largely disordered BaY gate on a-HfO2, with 7 interfacial O atoms per nm² by DFT-r2SCAN (remark: a learned potential made the glass) → metal work function after separation from the dielectric 3.046 eV
gamma-MnP4, Ge substitutional on P (GeP), site 4a at 0.03 0.42 0.76, in the growth that favours it most by r2SCAN with HSE06 band edges (remark: further charges may be stable) → formation energy with the Fermi level at midgap 0.68 eV
Sc4Ni2InGe4 (scandium nickel indium germanide) in C2/m by DFT-r2SCAN → product of resistivity and electron mean free path along the least favourable axis 93.7 ×10⁻¹⁶ Ω m²
TmPO4 in I41/amd by BEEF-vdW, Reuss's bound, as under hydrostatic pressure → K_0 135 GPa [experiment: bulk modulus 144 GPa (zircon, 300 K, high-pressure XRD)]
YPtIn intermetallic in P-62m by DFT-r2SCAN → magnetic moment 0.00 μB per atom
ThZn4 intermetallic in I4/mmm by DFT-r2SCAN → V_zz(Th) 21.2 ×10²¹ V/m², EFG asymmetry parameter η at the Th site 0.00, Th quadrupolar coupling constant C_Q (absolute value) 1595 MHz, highest ν_NQR(Th) 479 MHz
Fe7Ge3 in C2/m by DFT-r2SCAN → logarithmic volume derivative of the magnetic moment 0.70, bulk modulus (K) 142 GPa
MgRu2Ga2 intermetallic in P4/mbm by DFT-r2SCAN → average atomic basin volume of magnesium from Bader analysis 5.7 Å^3, average atomic basin volume of ruthenium from Bader analysis 20.4 Å^3, average atomic basin volume of gallium from Bader analysis 13.5 Å^3